We ran r2SCAN+rVV10 on manganese(III) bromide [P-1] and found that its mass density is 4.48 g cm⁻³, its decomposition energy (negative if stable) is -29 meV/atom and its crystal binding energy relative to isolated atoms is 2.92 eV/atom.
When PPdSc [F-43m] is calculated with r2SCAN+rVV10, the frequency of the lowest-lying optical mode is 223 cm⁻¹ and the highest optical phonon frequency for q → 0 including the nonanalytic term is 284 cm⁻¹.
We ran PW91 on AlInMnNi [P4mm] (periodic 1/1 multilayer) and found that its electronic DOS in a window of about ±0.4 eV centered on the Fermi energy is 0.543 states/eV per atom, its spin polarization near the Fermi level is -10.21 % and its maximum spin magnetic moment on a single atom is 2.755 μ_B.
We ran PET-OMat-S (machine-learned potential) on CLi2P2 [I4/mmm] and found that its V/N is 24 Å³/atom.
When Na4O3Sn [Cc] (element: Na, temperature: 600, vacancies: 2) is calculated with PET-MAD, by classical dynamics (remark: an upper limit), the log₁₀ Dtr of Na (or upper bound) at 600 K for a vacancy fraction of 2% on its sublattice (universal-potential MD) is -8.08 cm²/s and the log10 partial ionic conductivity of sodium at 600 K with 2% of Na sites unoccupied (MD with a universal ML force field, value or upper bound) is -3.10 S/cm.
When Ba2CuH6 [Fm-3m] is calculated with r2SCAN (remark: the magnetic order is undecided), the maximum atomic magnetic moment μ_max is 0.30 μ_B, the saturation magnetisation μ_0M_s is 0.00 T, the abs(P(EF)) is 0.0 % and the E(lowest non-FM order) − E(FM) is -1 meV per magnetic atom.
We ran r2SCAN on KCaBi [P-62m] and found that its V/N is 38 Å³/atom.
When AuMg2Rh [P4/mmm] is calculated with PET-OMAD-S (machine-learned potential), the Debye temperature derived from elastic moduli is 260.6 K.
We ran PBEsol on BeS2Sn [P3m1] (remark: without LO-TO splitting) and found that its maximum zone-center phonon frequency (no LO-TO splitting) is 591 cm⁻¹.
When Mg2S4Si [Fd-3m] is calculated with PET-OMAD-S+D3(BJ) (machine-learned potential), the V/N is 18 Å³/atom.
We ran r2SCAN on Mn2PdRhTe2 [P-4m2] and found that its mass density is 7.91 g cm⁻³, its crystal binding energy relative to isolated atoms is 3.89 eV/atom and its Fermi-level density of states is 0.23 per eV per atom.
When CaGa2O6Si [P21/c] is calculated with DD-r2SCANH with spin-orbit coupling, the theoretical E_gap is 7.0 eV.
When B2 ruthenium monoaluminide [Pm-3m] is calculated with PBEsol, the ΔHf is -0.6 eV/atom. Experimentally, RuAl (Pm-3m) has a formation enthalpy of -109 kJ/mol (calorimetry).
When calcium metal [Im-3m] is calculated with PBE, the magnetization M is 0.0 μB/atom.
When NiTa3 [Pm-3m] (cell parameters taken from Mo3Ni) is calculated with LDA, the magnetization M is 0.0 μB/atom.
When HgO5Zn4 [C2/c] is calculated with r2SCAN, the mass density is 6.92 g cm⁻³ and the crystal binding energy relative to isolated atoms is 3.41 eV/atom.